Simulation summary

cubic Ni2TiO4 (space group Fd-3m, No. 227); r2SCAN+U; energy above the lowest-energy combination of other phases: 3 meV/atom
monoclinic V4CTe5 (space group C2/m, No. 12); r2SCAN+rVV10; theoretical Eg: 0.00 eV
rhombohedral SrTaN2 (space group R-3m, No. 166); DFT-r2SCAN; theoretical density: 9.35 g/cm³; energy above the lowest-energy combination of other phases: 144 meV/atom; cohesive energy per atom: 6.05 eV atom⁻¹; Fermi-level density of states: 0.34 per eV per atom
orthorhombic Pd2PtB (space group Imm2, No. 44); DFT-r2SCAN; main component Vzz of the EFG tensor at Pd: -2.09 ×10²¹ V/m²; Pd-site field-gradient asymmetry parameter: 0.84; size of the Pd NMR quadrupolar coupling CQ: 33.3 MHz; Pd NQR frequency ν_NQR (highest line): 9.05 MHz; main component Vzz of the EFG tensor at B: 0.53 ×10²¹ V/m²; B-site field-gradient asymmetry parameter: 0.53
orthorhombic BaLaAgSe3 (space group Cmcm, No. 63); r2SCAN+rVV10; electron effective mass: 0.78 m_e
WMo8 (space group I4/mmm); DFT-r2SCAN; DOS at the Fermi level (SOC included): 0.56 per eV per atom
rhombohedral YTlSe2 (space group R-3m, No. 166); PBEsol+U; theoretical Eg: 0.94 eV
orthorhombic Cs2BeCrS4 (space group Fddd, No. 70), at 300 K; r2SCAN+rVV10; intragranular κ_lat along the a axis (grain size 100 nm): 2.2 W/m·K; lattice thermal conductivity along the b axis within a single 100 nm grain: 0.62 W/m·K; single-grain lattice thermal conductivity κl (c axis, 100 nm grain): 0.41 W/m·K
orthorhombic Sr2CuSi3 (space group Fmmm, No. 69); DFT-r2SCAN; average interband ε₂ between 800 and 2500 nm: 13
tetragonal CrHfNbO6 (space group P4_2nm, No. 102); DFT-HSE06; max abs(m) in Cr atomic spheres: 2.47 μB
tetragonal TiRhIrIn (space group I-4m2, No. 119); DFT-r2SCAN; bulk modulus: 213 GPa
tetragonal SnO2(100) grown on cubic Si(111), fit 3; r2SCAN+rVV10 with HSE06 band edges; band offset VBM(SnO2) − VBM(Si): -2.75 eV; band offset CBM(SnO2) − CBM(Si): -1.01 eV
tetragonal Eu2HI2F (space group P-4m2, No. 115); DFT-HSE06; theoretical Eg: 2.96 eV
orthorhombic Sr3Pt2O7 (space group Cmc2_1, No. 36); DFT-r2SCAN; net magnetization: 0.00 μ_B/atom
tetragonal Ba2Au4InGe3 (space group P-4m2, No. 115); DFT-r2SCAN; plasma frequency ωp: 4.51 eV; vF,rms: 6.51 ×10⁵ m/s; interconnect figure of merit ρλ: 16.2 ×10⁻¹⁶ Ω m²; minimum plasma energy ħω_p: 3.54 eV; maximum plasma frequency: 4.92 eV; best-axis ρλ: 13.8 ×10⁻¹⁶ Ω m²
B1 LuN, on the r2SCAN structure; r2SCAN0; theoretical minimum direct energy gap: 2.54 eV [experiment: smallest direct gap 1.55 eV (optical absorption edge)]
orthorhombic C6H6N4NiS2 (space group P2_12_12_1, No. 19); r2SCAN+rVV10; Ni 3d electron count per atom (filled states): 8.3; DOS-weighted average of E − E_VBM over occupied Ni 3d states: -1.94 eV; C 2p electron count per atom (filled states): 2.5; DOS-weighted average of E − E_VBM over occupied C 2p states: -5.43 eV; N 2p electron count per atom (filled states): 3.7; DOS-weighted average of E − E_VBM over occupied N 2p states: -4.38 eV
cubic W3Cr (space group Fm-3m, No. 225); DFT-r2SCAN; position of the reflectivity dip: 630 nm; reflectance at the local minimum of the reflection spectrum: 54 %
UH2I2 (space group P-3m1); r2SCAN+rVV10; NN U–H separation: 2.25 Å; NN H–I separation: 2.74 Å
V3Si2O8 (space group Pc); r2SCAN+U; mean onsite force constant of the vanadium atoms: 291 N/m; mean onsite force constant of the silicon atoms: 654 N/m; mean onsite force constant of the oxygen atoms: 295 N/m
Mg2SnGeO6 (space group R3); HSE06+BSE; refractive index at λ = 589 nm from the Bethe–Salpeter equation: 1.954
tetragonal ZnBeSi2N4 (space group I-4, No. 82), at 600 K; DFT-r2SCAN; lattice thermal conductivity (κl) along [100]: 20 W/m·K; lattice thermal conductivity along the b axis: 20 W/m·K; lattice thermal conductivity κl in the c direction: 24 W/m·K
monoclinic C8H17N3O4S2 (space group P2_1, No. 4); r2SCAN+rVV10; ΔE_hull: 205 meV/atom; cohesive energy per atom: 4.24 eV atom⁻¹; theoretical density: 1.54 g/cm³
Ni2AgSi4 (space group R-3m); DFT-r2SCAN; interband contribution to ε2 at 3 eV: 15; interband contribution to ε2 at 5 eV: 8.9
orthorhombic NbTa2W3 (space group Cmm2, No. 35); DFT-PBEsol; bulk modulus: 252 GPa
tetragonal NiSbO4 (space group I4_1md, No. 109); DFT-r2SCAN; ΔEf: -1.33 eV atom⁻¹
CeGdSi2Br2 (space group P3m1); DFT-HSE06; theoretical Eg: 0.00 eV
cubic ScTiIrZn (space group F-43m, No. 216); DFT-r2SCAN; color coordinate L*: 73; a* (CIELAB colour): 2; CIELAB b*: 14; C* (CIELAB color): 14
cubic Ba2MnTeO6 (100) (space group Fm-3m, No. 225), top layer half a layer of Ba, then O, from the bulk band edges; DFT-HSE06; surface electron affinity (EA): 1.19 eV
monoclinic In3GaSe2S2 (space group Cm, No. 8), at 6 GPa; PET-OMAD-S+D3(BJ) (machine-learned potential) (remark: without LO-TO splitting); highest Γ-point phonon frequency: 309 cm^-1
monoclinic SrMoF5 (space group C2/c, No. 15); r2SCAN+U; ΔEf: -3.40 eV atom⁻¹
Mo-terminated SrMoO3(001) (cubic perovskite structure)/Pd(111) interface; r2SCAN+rVV10; work of separation W_sep: 2.34 J/m2; min(W_sep, 2γ_metal): 2.34 J/m2; Young's contact angle: 76 deg; vertical distance across the interface: 2.05 Å